Computed values

Calculations on SrMo2As2 (space group I4/mmm) with r2SCAN yield a volume of 21 Å3/atom.
Calculations on alpha-Sc with PBEsol yield a volume of 24 Å3/atom. Experimentally, it has a volume of 25.00 Å³/atom (diffraction).
Calculations on CdSnPSb (space group R3m) with PBE yield a volume of 31 Å3/atom.
With PBEsol, we obtain for LiAg (space group P4/nmm) (2 + 2 superlattice) a volume of 16 Å3/atom. In the lab, LiAg (Pm-3m) shows a volume of 15.90 Å³/atom (diffraction).
With LDA, we obtain for NaInO2 (space group R-3m) a volume of 12 Å3/atom.
Calculations on orthorhombic BaTiO3 with PBE yield a volume of 13 Å3/atom. In experiments on it, the volume is 12.87 Å³/atom (diffraction).
Calculations on TlSnF3 (space group Cc) with rev-vdW-DF2 yield a volume of 20 Å3/atom.
With LDA, we obtain for delta-Ni2Al3 (space group P-3m1) a volume of 13 Å3/atom.
Calculations on Al2Br3Cl3 (space group P31m) with r2SCAN+rVV10 yield a volume of 25 Å3/atom.
With PBE, we obtain for Eu3Pt4In2 (space group C2/c) a volume of 23 Å3/atom.
Calculations on ZrBeSi (space group P63/mmc) with revTPSS yield a volume of 14 Å3/atom.
With PBE, we obtain for Cs2PtC2 (space group P-3m1) a volume of 30 Å3/atom. Measurements on Cs2PtC2 (P-3m1) find a volume of 28.71 Å³/atom (diffraction).
With r2SCAN, we obtain for MoVN2 (space group P-6m2) a volume of 9 Å3/atom.
Calculations on BaSiSe3 (space group Cmc21) with r2SCAN+rVV10 yield a volume of 28 Å3/atom.
With PBE, we obtain for Tl5Ag9Te6 (space group P312) a volume of 29 Å3/atom.
With r2SCAN+SOC, we obtain for TaSbS2 (space group P-6m2) a volume of 21 Å3/atom.
With PBEsol, we obtain for Rh3Pt (space group Pm-3m) a volume of 14 Å3/atom.
Calculations on BaCdBi2 (space group I4/mmm) with r2SCAN+rVV10 yield a volume of 33 Å3/atom.
With r2SCAN+rVV10, we obtain for TiO2 (space group P-31m) a volume of 10 Å3/atom. In the lab, TiO2 (P42/mnm) shows a volume of 10.41 Å³/atom (diffraction).
Calculations on Li4ZnAl3 (space group P-4m2) with r2SCAN yield a volume of 15 Å3/atom.
Calculations on Ba2YAlO5 (space group P21/m) with r2SCAN yield a volume of 16 Å3/atom.
With PBE, we obtain for WCu2Pt (space group P4/mmm) a volume of 14 Å3/atom.
Calculations on NaNO2 (space group Imm2) (+1% biaxial strain in the (010) plane) with LDA yield a volume of 12 Å3/atom. As measured, unstrained NaNO2 (Imm2) has a volume of 13.00 Å³/atom (30 K, diffraction).
With PET-MAD-S 1.6 (machine-learned potential), we obtain for GaIn2P3 (space group P3m1) a volume of 24 Å3/atom.
Calculations on LaAu2 (space group P6/mmm) (no spin) with r2SCAN yield a volume of 24 Å3/atom.
Calculations on OsO2 (space group P21/c) with PBEsol yield a volume of 10 Å3/atom. Experimentally, OsO2 (P42/mnm) has a volume of 10.75 Å³/atom (diffraction).
Calculations on PbHgO2 (space group R-3m) with PBEsol yield a volume of 20 Å3/atom.
With HSE06, we obtain for Na2CuAlAs2 (space group Pmc21) a volume of 22 Å3/atom.
With r2SCAN, we obtain for OsAsP (space group Pmn21) a volume of 16 Å3/atom.
Calculations on Li2CrO3 (space group Cm) with r2SCAN+U yield a volume of 8 Å3/atom.
Calculations on MgOs3B4 (space group Cmcm) with r2SCAN+rVV10 yield a volume of 10 Å3/atom. As measured, it has a volume of 10.53 Å³/atom (diffraction).
With HSEsol, we obtain for BiCuTeBr2 (space group P-3m1) a volume of 30 Å3/atom.